DFT results

| Crystal | Space group | Case | Method | Volume [Å³/atom] | experimental value |
|---|---|---|---|---|---|
| Gd2S3 | Pnma | - | hybrid DFT (HSE06) | 22.2 | volume 22.06 Å³/atom (293 K, diffraction) |
| TaNb2Os3Rh6 | C2/m | - | DFT (PBEsol) | 14.4 | - |
| CsCl-type CoSi | Pm-3m | -1.6% uniaxial strain along [001] | SevenNet-l3i5 (machine-learned potential) | 10.8 | - |
| LaZnPO | R-3m | -4.5% uniaxial strain along [11-20] | r2SCAN+D3(BJ) | 17.8 | - |
| P | Fmmm | at 3 GPa | r2SCAN+rVV10 | 14.2 | P (Cmce) at ambient pressure: volume 19.03 Å³/atom (293 K, diffraction) |
| DyRh3B | Pm-3m | - | DFT (r2SCAN) | 14.5 | volume 14.48 Å³/atom (diffraction) |
| Ca2HfOS3 | Immm | - | DFT (r2SCAN) | 21.0 | - |
| SrNi6Cu6 | Immm | - | DFT (r2SCAN) | 12.6 | - |
| HfZrRh4 | F-43m | - | DFT-LDA | 15.7 | - |
| ABW-type RbAlSiO4 | - | - | DFT (r2SCAN) | 15.3 | - |
| LiAg2CdCl6 | R3 | - | DFT (r2SCAN) | 22.6 | - |
| Fe2Rh4ZnAl | P4/mmm | - | DFT (r2SCAN) | 13.3 | - |